rock-salt SnTe (Fm-3m): theory against experiment

Entropy at 300 K. Calculations give 98.6 J/(K mol SnTe) with DFT (LDA), 99.88 J/(K mol SnTe) with DFT-PBEsol and 100.3 J/(K mol SnTe) with PET-OMAD-S (machine-learned potential). Measurements give 101 J/(mol K) (standard entropy, 298 K).

Longitudinal speed of sound. Calculations give 3.637 km/s with r²SCAN+SOC, 3.537 km/s with DFT-PBE, 3.748 km/s with DFT (LDA), 3.554 km/s with TPSS, 3.515 km/s with vdW-DF-cx, 3.62 km/s with SevenNet-0 (machine-learned potential), 3.21 km/s with PET-MAD-S 1.6 (machine-learned potential), 3.673 km/s with DFT-PBEsol, 3.324 km/s with SevenNet-l3i5 (machine-learned potential), 3.664 km/s with DFT-r2SCAN, 3.715 km/s with WC, 3.312 km/s with PET-OMAD-S (machine-learned potential), 3.531 km/s with rev-vdW-DF2 and 3.426 km/s with RPBE. Experiment gives 3.23 km/s (298 K).

Thermal expansion at 300 K. Calculations give 17.39 10⁻⁶/K with DFT (LDA), 19.8 10⁻⁶/K with PBEsol, quasi-harmonic to first order, 24.6 10⁻⁶/K with r²SCAN+rVV10, quasi-harmonic to first order, 18.33 10⁻⁶/K with DFT-PBEsol, 16.86 10⁻⁶/K with PET-OMAD-S (machine-learned potential) and 25 10⁻⁶/K with r²SCAN+rVV10. Measurements give 21.3 10⁻⁶/K (298 K) and 21 10⁻⁶/K (cubic, 270 K).

Shear modulus. Calculations give 26.7 GPa with rVV10, 30.73 GPa with DFT-r2SCAN, 31.67 GPa with WC, 27.64 GPa with DFT-PBE, 29.3 GPa with MS2, 30.7 GPa with PBE+D3, 26.4 GPa with B3LYP, 26 GPa with LAK, 30.1 GPa with PBE0, 30.33 GPa with AM05, 31 GPa with DFT-PBEsol, 26.41 GPa with vdW-DF-cx, 32 GPa with r²SCAN+rVV10 and 32.84 GPa with DFT (LDA). Measurements give 20.8 GPa (isotropic average of measured elastic constants) and 19.7 GPa (ultrasonic pulse echo).

C12. Calculations give 1.81 GPa with optB88-vdW, 2.3 GPa with r²SCANh, 3.9 GPa with OFR2, 2.2 GPa with DFT-PBEsol, -0.3 GPa with PBE+D3, 3.39 GPa with RPBE, 2.64 GPa with DFT (LDA), 3.21 GPa with DFT-PBE, 0.6 GPa with rev-vdW-DF2, 2.2 GPa with PBE0, 3.1 GPa with BEEF-vdW, 2.86 GPa with DFT-r2SCAN, -2.1 GPa with revPBE+D3 and 1.74 GPa with AM05. Experiment gives 7.5 GPa (298 K) and 2.1 GPa (298 K).

Volume. Calculations give 32.08 Å³/atom with DFT-HSE06, 32.3 Å³/atom with PBE0, 30.49 Å³/atom with DFT (LDA), 32.11 Å³/atom with rMS-RPBEl, 32.3 Å³/atom with r²SCANh, 31.75 Å³/atom with SCAN, 32.87 Å³/atom with PET-OMat (a learned potential that was trained on PBE), at its own relaxed structure and not DFT's, 31.02 Å³/atom with DFT-PBEsol, 32.31 Å³/atom with DFT-r2SCAN, 31.71 Å³/atom with MS1, 30.97 Å³/atom with PET-OMAD-S (machine-learned potential), 32.88 Å³/atom with DFT-PBE, 35.88 Å³/atom with BLYP and 31.79 Å³/atom with HISS+SOC. In the lab it is 31.55 Å³/atom (diffraction).

Band gap. Calculations give 0.00 eV with DFT (LDA), 0.00 eV with DFT-PBE, 0.18 eV with PBE+SOC, 0.40 eV with BLYP, 0.40 eV with PBEsol with ACBN0's U's, on the r²SCAN structure, 0.00 eV with mBEEF, 0.00 eV with rev-vdW-DF2, 0.22 eV with GW (G0W0@HSE06), 0.23 eV with DFT-HSE06, 0.87 eV with PBE0, 0.26 eV with mBJ, 0.13 eV with DFT-r2SCAN, 0.00 eV with DFT-PBEsol and 0.26 eV with HISS, on the r²SCAN+rVV10 structure. Experiment gives 0.18 eV (NaCl type, at L), 0.3 eV (0 K) and 0.2 eV.

Lattice constant a. Calculations give 6.235 Å with HSE06+D3, 6.37 Å with PBE0, 6.232 Å with DFT (LDA), 6.344 Å with SCAN, 6.532 Å with B3LYP, 6.355 Å with DFT-HSE06, 6.375 Å with rev-vdW-DF2, 6.267 Å with revPBE+D3, 6.465 Å with revPBE, 6.284 Å with DFT-PBEsol, 6.472 Å with rVV10, 6.371 Å with DFT-r2SCAN, 6.407 Å with DFT-PBE and 6.33 Å with r²SCAN+rVV10. Measurements give 6.315 Å (B1), 6.285 Å (NaCl type (B1)), 6.313 Å (fcc, 298 K) and 6.328 Å.

Cohesive energy. Calculations give 3.04 eV/atom with the RPA on formation and cohesion (on r²SCAN's orbitals), 3.12 eV/atom with diffusion Monte Carlo, on the r²SCAN structure, 3.03 eV/atom with DFT-r2SCAN, 3.05 eV/atom with RPA, on the r²SCAN+rVV10 structure, 3.27 eV/atom with r²SCAN+rVV10, 2.91 eV/atom with the RPA on formation and cohesion (on PBEsol's orbitals) and 3.08 eV/atom with DFT-PBE. Measurements give 568 kJ/mol, or 2.94 eV per atom (heats of formation).

Transverse speed of sound. Calculations give 2.171 km/s with DFT-PBEsol, 2.112 km/s with SCAN, 2.069 km/s with vdW-DF, 1.84 km/s with PET-OMat-S (machine-learned potential), 2.22 km/s with r²SCAN+rVV10, 2.224 km/s with DFT (LDA), 1.822 km/s with MACE-MPA-0 (machine-learned potential), 2.173 km/s with r²SCAN+SOC, 2.105 km/s with DFT-PBE, 2.106 km/s with rev-vdW-DF2, 2.102 km/s with PW91, 2.202 km/s with DFT-r2SCAN, 2.07 km/s with RPBE and 2.102 km/s with TPSS. In the lab it is 1838 m/s, or 1.838 km/s and 1750 m/s, or 1.75 km/s (ultrasonic pulse echo).